First-principles data

Experiment gives TbFeO3 (Pnma) an ordered moment of 4.8 μB (for Fe, 1.5 K, neutron diffraction). Calculations on orthorhombic perovskite terbium orthoferrite with revPBE+D3 (remark: 4f moments left out) yield a Fe spin moment of 3.55 μB. In experiments on FeTe2O5Br (P21/c), the ordered moment is 4.02 μB (single crystal, for Fe, amplitude of incommensurate modulated moment, combined 1.8 K and 5 K data, neutron diffraction). Calculations on FeTe2O5Br (space group No. 14) with r²SCAN+D4 yield a Fe spin moment of 3.83 μB. In experiments on NdFeO3 (Pnma), the ordered moment is 4.57 μB (orthorhombic perovskite, powder, for Fe, neutron diffraction). With HSEsol, we obtain for neodymium orthoferrite (NdFeO3) (remark: 4f moments left out) a Fe spin moment of 3.94 μB. In experiments on CuFeO2 (R-3m), the ordered moment is 4.4 μB (delafosite, for Fe). With PBE+D3, we obtain for 3R-copper(I) ferrite a Fe spin moment of 3.55 μB. As measured, Fe3Ga (Fm-3m) has an ordered moment of 1.5 μB (for Fe, 298 K, site A). Calculations on D03 Fe3Ga with PBE0 yield a Fe spin moment of 3.26 μB. As measured, FePt (P4/mmm) has an ordered moment of 2.8 μB (for Fe, by neutron diffraction, on a bulk sample). Calculations on L10 FePt (space group P4/mmm) with vdW-DF-cx yield a Fe spin moment of 2.93 μB and a Pt spin moment of 0.00 μB. When CuFe2S3 (Pnma) is measured, the ordered moment is 3.2 μB (for Fe, roughly). With HSE06, we obtain for cubanite (CuFe2S3) a Fe spin moment of 3.56 μB.